First-principles data

| Formula | Symmetry | Case | experiment | Method | Remark | Result |
|---|---|---|---|---|---|---|
| Na2PbMnCl6 | R3 | - | - | r²SCAN+U+rVV10 | - | energy above the convex hull 39 meV per atom; mass per unit volume 3.42 g cm⁻³; SOC-corrected formation energy -1.675 eV/atom |
| ZrW3O8 | #1 | - | - | TASK | - | DOS within ~0.4 eV of EF 0.290 states/eV per atom |
| TiWCoCu | #6 | - | - | r2SCAN | - | mass per unit volume 10.84 g cm⁻³; average nearest-neighbor distance ⟨dNN⟩ 2.542 angstrom; cell length a 5.631 angstrom; lattice parameter b 3.163 angstrom; c 6.094 angstrom; cell angle beta (conventional cell) 90.53 degrees |
| SrCu3Zn2 | #63 | - | - | r2SCAN | - | 400–700 nm absorption cross section per volume of a sphere in water in the small-particle limit 25 μm²/μm³; 700–1350 nm absorption cross section per volume of a sphere in water in the small-particle limit 3.3 μm²/μm³ |
| La3YSc4O12 | Pm | at 600 K | - | r2SCAN | - | Λ_median of heat-carrying phonons 25 nm; median vg of heat-carrying phonons 3.3 km s⁻¹; median phonon scattering time for heat-carrying modes 7.0 ps |
| Pd2Au2Bi | - | (100)-oriented slab, roughly 14 angstroms thick, using the ordered phase's crystallographic axes, outermost gold atoms replaced by platinum | - | HSE06 | doubtful: the cells may differ in a second way, such as a distortion that only some of them made, so their differences needn't come from the stated change | DOS within ~0.2 eV of EF 0.382 states/eV per atom |
| C14H26CoO20S2 | P-1 | - | - | r²SCAN+U+rVV10 | - | Co 3d orbital occupancy per atom 7.2; cobalt 3d band centre (filled states only, valence band top at zero) -2.18 eV; H 1s orbital occupancy per atom 0.4; hydrogen 1s band centre (filled states only, valence band top at zero) -7.19 eV; C 2p orbital occupancy per atom 2.7; carbon 2p band centre (filled states only, valence band top at zero) -5.30 eV |
| RbLi4Cu3Cl12 | #204 | - | - | r2SCAN | - | net magnetization 0.057 T; P(EF) 100 % |
| NaCl-type SrO | - | +2.4% biaxial strain in (110), no Poisson relaxation | - | r2SCAN | - | strain energy per atom 12.68 meV per atom; ⟨σ∥⟩ (tension positive) 4.865 GPa |
| MnNb2N3 | #193 | - | - | r2SCAN | - | magnetization M 0.00 μB per atom |
| TiW3O8 | #156 | - | - | r²SCAN+U | - | formation enthalpy -2.23 eV/atom |
| CsYSnCl6 | #149 | (11-20) face, 7.2 Å thick film | - | SevenNet-0 (machine-learned potential) | - | E_surf 0.09 J/m² |
| 2H-WS2 | P63/mmc | - | - | r²SCAN+D4 | - | sliding barrier ΔE_slide 2.33 meV Å⁻²; sliding energy barrier (higher value if there are two interlayer gaps) 2.33 meV Å⁻² |
| single-layer WS2 with an ErTaO4 overlayer | - | - | - | dielectric-dependent PBE0 | a learned potential made the glass; this method failed its lab check; 4f levels left out | calculated gate dielectric bandgap 5.699 eV |
| Sr2CaInN | #123 | - | - | r²SCAN+rVV10 | - | ε2^inter(0.5 eV) 20; ε2^inter(0.75 eV) 11; ε2^inter(1 eV) 9.8; ε2^inter(1.25 eV) 13; ε2^inter(1.5 eV) 8.7; ε2^inter(2 eV) 5.6 |
| Mg3Ir5Si2 | #127 | - | - | r2SCAN | - | ε2^inter(3 eV) 11; ε2^inter(5 eV) 6.3 |
| BiMgZnInO6 | #146 | - | - | HSE06 with spin-orbit coupling where it matters, at 300 K | - | electron density-of-states effective mass (HSE06) 0.30 m_e |
| GeS2 | #137 | under 3 GPa pressure | GeS2 (I-42d) at ambient pressure: volume 22.88 Å³/atom (diffraction) | PBEsol+D3(BJ) | - | volume per atom 19.5 Å3/atom |
| IrS2 | #62 | - | - | HSE06+SOC | - | intrinsic electrical conductivity in the b direction divided by the relaxation time at 600 K 0.00025 ×10¹⁸ per Ω m s; intrinsic electrical conductivity in the b direction divided by the relaxation time at 900 K 0.016 ×10¹⁸ per Ω m s |
| SbSeI | #62 | r2SCAN+rVV10 optimized structure | optical gap 1.63 eV (optical absorption) | B3LYP | - | calculated bandgap 2.38 eV |
| SnZnSSe | #160 | two-dimensional structure, 3-layer | - | HSE06@PBE | doubtful | CBM depth below vacuum 3.79 eV |
| ZrSe2 | #87 | - | - | r²SCAN+rVV10 | - | Zr 4d orbital occupancy per atom 2.7; Se 4p orbital occupancy per atom 4.5; selenium 4p band centre (filled states only, valence band top at zero) -2.31 eV |
| InAl2As2Bi | P3m1 | - | - | SevenNet-0 (machine-learned potential) | - | second-order elastic constant C44 13.53 GPa; Poisson's ratio (Voigt–Reuss–Hill average) 0.350; longitudinal sound velocity vl (polycrystalline) 3.658 km s⁻¹; isotropic aggregate VS 1.757 km s⁻¹; elastic Debye temperature θD 192.1 K |
| Al4C2SeS | #82 | H interstitial defect | - | r²SCAN, against HSE06's band edges | - | donor depth below Ec 0.41 eV; trap depth of the deepest defect level, relative to the nearest band edge 0.41 eV; acceptor transition level relative to the valence band maximum 1.88 eV; formation energy of H_i⁺ at the VBM -0.25 eV |
| Li2CdSnSe4 | #121 | - | Li2CdSnSe4 (Pna21): volume 25.80 Å³/atom (293 K, diffraction) | r2SCAN | - | volume per atom 26.1 Å3/atom |
| Ti2NbCu | Fm-3m | - | - | SevenNet-0 (machine-learned potential) | without LO-TO splitting | highest Γ-point phonon frequency 159 cm^-1 |
| CdSiBr6 | #148 | - | - | SG4 | - | lowest optical phonon frequency at Γ (imaginary shown as negative) 45.64 cm^-1 |
| WHf2SSe5 | #8 | - | - | MS-PBEl | doubtful: it includes the strain energy of another functional's geometry | formation enthalpy -0.91 eV/atom |
| Li2ZnGeO4 | #31 | - | - | r²SCAN+SOC | - | valence-band spin splitting Δv 0.00 meV; conduction-band spin splitting 0.00 meV |
| FeHfF6 | #2 | - | - | r²SCAN+U | - | calculated volume deformation potential of the band gap aV 0.42 eV; calculated direct-gap volume deformation potential aV 0.18 eV; d ln μ/d ln V of the magnetic moment μ 0.00 |
| NiAl2O4 | Imma | - | - | r²SCAN+U | - | energy separation to the next valence band of the same spin 0.07 eV |
| Zn2FeAl3O8 | #166 | - | - | r²SCAN+U | - | energy above the convex hull 10 meV per atom; mass per unit volume 4.81 g cm⁻³ |